DFT results

* ScNi4Sn (F-43m), (111) surface, ending in Sn over Ni: r²SCAN work function 4.55 eV
* MgScGa, (110)-cut slab, about 9 Å thick, with La for the outermost Sc: BEEF-vdW (remark: doubtful) work function 3.24 eV
* BaIr2P2 (I4/mmm), (101) face, outermost layer P, subsurface Ir: r²SCAN work function 3.92 eV
* VRh (Cmmm), (100) face, outermost layer half a layer of Rh, subsurface V: r²SCAN work function 4.04 eV
* Co2C (Pnnm), (110) face, outermost layer Co, subsurface Co and 2 C: r²SCAN work function 4.08 eV
* AgMo6S8 (R-3), (01-12) surface, ending in S over S and Mo: r²SCAN work function 5.41 eV
* CsCl-type ScIr, (110) face, 9.0 Å film: DFT-LDA (remark: doubtful) work function 4.13 eV
* SnSbSe3 (P21/m), (101) surface, ending in SnSe over Se: r2SCAN+rVV10 work function 4.78 eV
* Ca2Ir2In (Immm), (011) surface, ending in CaIr over CaIr: r²SCAN work function 3.05 eV
* GdV2Al20 (Fd-3m), (100) surface, ending in 2 Al over 4 Al (out of GdAl4) and 2 Al: r²SCAN work function 4.56 eV
* YAlGeTe (P-3m1), (0001) surface: r2SCAN+rVV10 work function 5.70 eV
* Ca4ZnGa3 (Pmm2), (001) surface, ending in Ca over Ga: r²SCAN work function 2.65 eV
* Pr3Tl5 (Cmcm), (111) surface, ending in Tl over Tl and Pr: r²SCAN work function 3.77 eV
* Y3FeGa3Ge2 (P-62m), (0001) face, outermost layer Ga3Ge2, subsurface Y3Fe: r²SCAN work function 4.76 eV
* Pd (Fm-3m), (111) surface, 13.4 Å film: GGA-PBEsol work function 5.36 eV; vs experiment: work function = 5.44 eV ((111) face)
* TmPt2Cu (P4/mmm), (212) face: r²SCAN work function 4.13 eV